Calculated properties

DFT (r2SCAN) predicts that O5Se2Sr in No. 2 has a nearest-neighbour Se–O distance of 1.65 angstrom and a nearest-neighbour Sr–O distance of 2.51 angstrom.

r2SCAN+rVV10 gives Pb(PF6)F in P-1 an electron occupation of the 6s subshell per lead atom of 1.9, a mean energy of the filled lead 6s states measured from the valence band edge of -3.69 eV, an electron occupation of the 6p subshell per lead atom of 0.6, a mean energy of the filled lead 6p states measured from the valence band edge of -2.99 eV, an electron occupation of the 3p subshell per phosphorus atom of 0.8 and a mean energy of the filled phosphorus 3p states measured from the valence band edge of -6.46 eV.

r2SCAN+U+rVV10 predicts that TlWBr3Cl3 in Cm has a formation energy per atom of -0.81 eV per atom.

DFT (r2SCAN) gives Al5CoPt4 in No. 123 (+3% shear strain between [001] and [100]) a density of states within about 0.2 eV of the Fermi energy of 0.309 states/eV per atom, a spin polarization near EF of 5.60 % and a maximum site-projected spin moment of 1.049 Bohr magnetons.

DFT (r2SCAN) predicts that ZrNiAl-type AlGdPd has an optical dielectric constant (real part, 633 nm) of -2.5 and an imaginary part of the dielectric constant at a wavelength of 633 nm of 16.

r2SCAN+rVV10 predicts that non-crystalline Ge30Te43Se27 (remark: a learned potential made the glass) has an average Born effective charge of Ge of 2.25 e, an average Born effective charge of Se of -1.57 e and an average Born effective charge of Te of -0.59 e.

r2SCAN+rVV10 gives R-3m CuGaO2(01-12) covered by Pm-3m NiAl(110) (remark: this method failed a lab check: work of separation) a work of separation (WoS) of 1.44 J m⁻².

r2SCAN+rVV10 with HSE06 band edges gives H_i in Cl2Hg3Se2 in No. 199 (in the growth that favours it most) a formation energy (EF = Eg/2) of 0.91 eV.

DFT (r2SCAN) predicts that GdLiO8W2 in No. 2 has an electron occupation of the 5d subshell per gadolinium atom of 1.1, a mean energy of the filled gadolinium 5d states measured from the valence band edge of -2.90 eV, an electron occupation of the 4f subshell per gadolinium atom of 7.1, a mean energy of the filled gadolinium 4f states measured from the valence band edge of -2.21 eV, an electron occupation of the 5d subshell per tungsten atom of 3.1 and a mean energy of the filled tungsten 5d states measured from the valence band edge of -3.88 eV.

DFT (LDA) predicts that zinc-blende InN (+2% uniaxial strain along [110]) has an atomic volume of 15.2 Å³ per atom. As measured, unstrained InN (P63mc) has a volume of 15.39 Å³/atom (diffraction).

r2SCAN + spin-orbit coupling predicts that FeIr3Zr2 in No. 166 has an orbital moment per Fe atom (M ∥ a) of 0.108 Bohr magnetons.

r2SCAN+U gives F5ORb2TlV in No. 107 a total magnetic moment per atom of 0.10 μB per atom.

DFT (r2SCAN) gives θ-Al13Fe4 a density ρ of 3.98 g/cm³, an energy relative to competing phases of -10 meV/atom, a cohesive energy per atom of 4.07 eV per atom and a density of states at the Fermi energy of 0.21 per eV per atom. In experiments on it, the density is 3.847 g/cm³ (monoclinic, single crystal).

HSE06 + spin-orbit coupling gives mobile electrons in Al2MgSe4 in No. 82 a thermoelectric power (TEP) at 600 K with doping of 1e+18 per cubic centimetre of -503 uV/K, a thermoelectric power (TEP) at 600 K with doping of 1e+19 per cubic centimetre of -311 uV/K, a thermoelectric power (TEP) at 600 K with doping of 1e+20 per cubic centimetre of -156 uV/K and a thermoelectric power (TEP) at 600 K with doping of 1e+21 per cubic centimetre of -60 uV/K.

HSE06 + spin-orbit coupling gives perovskite H3LiNi a carrier concentration n = p in the undoped material at room temperature of 1e+22 cm⁻³, a carrier concentration n = p in the undoped material at 600 K of 1e+22 cm⁻³ and a carrier concentration n = p in the undoped material at 900 K of 1e+22 cm⁻³.

DFT (r2SCAN) predicts that Ba2CoPtN in P4/mmm has a Vzz at the Ba nucleus of 21.5 ×10²¹ V/m², an EFG asymmetry parameter η at the Ba site of 0.98, an absolute value of eQV_zz/h at the barium nucleus of 123 MHz, a position of the highest-frequency peak in the barium NQR spectrum of 70.4 MHz, a Vzz at the Co nucleus of -2.04 ×10²¹ V/m² and an EFG asymmetry parameter η at the Co site of 0.00.

r2SCAN+U gives Ba3CrO9Ta2 in No. 12 an absolute value of eQV_zz/h at the tantalum nucleus of 287 MHz and a position of the highest-frequency peak in the tantalum NQR spectrum of 61.5 MHz.

r2SCAN with HSE06 band edges gives Cl_O in antipolar orthorhombic O2Zr (site 8c at 0.13 0.71 0.37, in the growth that favours it most) (remark: further charges may be stable) a charge-state +1 formation energy (EF at the VB maximum) of -2.08 eV and a charge-state 0 formation energy (EF at the VB maximum) of 2.69 eV.

r2SCAN with HSE06 band edges gives H_i in LiNbO3-type O3TiZn in No. 161 a ZPL for capture of a valence-band hole (initial charge state 0) of 3.84 eV, a dFC (hole capture, initial charge state 0) of 0.74 eV, an average vibrational quantum for hole capture by a center of charge 0 of 80 meV, a lower bound to the Huang-Rhys S factor for hole capture at a centre in charge state 0 of 9.2, a classical barrier for nonradiative hole capture in charge state 0 of 3.24 eV and a PL band maximum ħω_max for radiative capture of a VBM hole in charge state 0 of 3.10 eV.

r2SCAN+rVV10 predicts that C14H14CuN4O8 in P-1 has an average Bader volume of Cu of 11.4 Å³, an average Bader volume of C of 7.8 Å³, an average Bader volume of O of 15.8 Å³, an average Bader volume of N of 10.6 Å³ and an average Bader volume of H of 4.9 Å³.

hybrid DFT (HSE06) predicts that K2NiRh2Se6 in No. 12 has a calculated smallest direct band-gap energy Eg,dir of 1.27 eV, a calculated band gap in the presence of spin-orbit coupling of 0.87 eV and a calculated min. direct gap (incl. SOC) of 1.10 eV.

r2SCAN+rVV10 shifted to the HSE06 gap predicts that CsMgSb in No. 129 has a refractive index perpendicular to the c axis at 589 nm of 3.30 and a refractive index n in the crystallographic c direction at λ = 589 nm of 3.02.

r2SCAN+rVV10 gives RbTmSnCl6 in P312 an electron DOS effective mass of 2.4 m₀, an effective density of states in the conduction band at room temperature of 9.2e+19 cm⁻³, an energy of the next conduction band above the lowest one of 0.32 eV, a hole mass of 7.7 m₀, a valence-band density-of-states effective mass of 8.0 m₀ and a 300 K effective density of valence-band states NV of 5.7e+20 cm⁻³.

r2SCAN + spin-orbit coupling predicts that In4MnS8Sn in No. 160 has an orbital moment per Sn atom (M ∥ a) of -0.002 Bohr magnetons.

DFT (r2SCAN) gives O4RhSb in No. 109 (remark: signs depend on the cell's orientation) an electro-optic tensor element r33 of 5.18 pm/V, an electro-optic tensor element r13 of 2.93 pm/V and an electro-optic tensor element r51 of 2.92 pm/V.

PBEsol + spin-orbit coupling predicts that HfN3Zr2 in No. 164 has a superconducting energy gap of 1.2 meV, a relative spread of SC gap values of 40 %, a London penetration length of 31 nm, a coherence length ξ of 110 nm, a phonon-enhanced Sommerfeld coefficient of 7.5 mJ/(K² mol of formula units) and a N_↑(EF) + N_↓(EF) of 0.32 per eV per atom.

DFT (r2SCAN) gives AlCoFe in No. 156 a calculated Eg of 0.00 eV.

r2SCAN+rVV10 predicts that Ca6Se5S in C2/m (at 600 K) has a median mean free path (MFP) of heat-conducting phonons of 25 nm, a median group speed of heat-conducting phonon modes of 2.7 km s⁻¹ and a median phonon lifetime (heat-carrying modes) of 9.0 ps.

rev-vdW-DF2 predicts that MoS6SnZr in No. 156 has a formation energy per atom of -0.92 eV per atom.

r2SCAN+rVV10 shifted to the HSE06 gap predicts that InCrSe3 in P21/m has a n(0) of 3.22, a high-frequency dielectric constant ε∞ of 10.4, an optical constant n at 589 nm of 3.99, a birefringence Δn at long wavelengths of 0.225, a double refraction for 589 nm light of 0.475 and a direct absorption onset at α = 1 μm⁻¹ of 1.56 eV.

DFT (r2SCAN) predicts that AlNVZr2 in No. 123 has a formation energy per atom of -0.92 eV per atom.

r2SCAN+rVV10 gives MnSb2Se4 in R-3m a density ρ of 5.79 g/cm³ and a cohesive energy per atom of 3.29 eV per atom.